1. EuPSe3 (P2_1/c): r²SCAN+rVV10 elastic constant C44 27.8 GPa, elastic constant C55 24.0 GPa, elastic constant C66 19.2 GPa, elastic constant C15 -2.9 GPa, elastic constant C25 0.8 GPa, elastic constant C35 1.5 GPa
2. AlIn2Y (P4/mmm): r2SCAN small-sphere absorption in water over the 400–700 nm range 11 μm²/μm³, small-sphere absorption in water over the 700–1350 nm range 4.0 μm²/μm³
3. dimorphite (tetraarsenic trisulfide) (Pnma): OFR2 ΔEf -0.10 eV atom⁻¹
4. HfCu6Si2 (P4/mmm): r2SCAN Hf-5d N(EF) per eV per Hf atom 0.67, Cu-3d N(EF) per eV per Cu atom 0.12, Si-3p N(EF) per eV per Si atom 0.29
5. AuPt4Sr2Si3 (P-4m2): r2SCAN imaginary part of the interband dielectric function at 3 eV 7.9, imaginary part of the interband dielectric function at 5 eV 5.4
6. SrCaLaBiO6 (Pc): r2SCAN (remark: signs depend on the cell's orientation) piezo coefficient d11 1.7 pC/N, piezo coefficient d12 0.0 pC/N, piezo coefficient d13 -0.9 pC/N, piezo coefficient d15 1.8 pC/N, piezo coefficient d24 -2.6 pC/N, piezo coefficient d26 0.0 pC/N
7. CoMnZrSi2 (I-4m2): r2SCAN EFG Vzz (Si) 1.00 ×10²¹ V/m², asymmetry parameter η of the Si EFG tensor 0.86
8. SbPO4 (P21/m): r²SCAN+rVV10 dν/dP of the highest-wavenumber mode 3.5 cm-1/GPa, −d ln ω_max/d ln V 0.13, minimum mode Grüneisen parameter γ_min (ω ≥ 50 cm-1) -0.4, elastic bulk modulus 40 GPa; vs experiment: bulk modulus 36 GPa (monoclinic layered, 300 K, high-pressure powder XRD)
9. InYSe2 (Amm2): r2SCAN lowest optical phonon frequency at Γ (imaginary shown as negative) 29.14 1/cm
10. Ge2O3 (R-3): EV93 hole effective mass (harmonic mean over directions) 0.847 m_0
11. AlPt2Hf2Sb (I-42d): r2SCAN distance to the convex hull 0.0 meV per atom, E_coh 6.15 eV atom⁻¹, density 12.09 g/cc, SOC-corrected formation energy -1.116 eV atom⁻¹
12. Zn3CdMg3O7 (R3m): r2SCAN ΔEf -2.09 eV atom⁻¹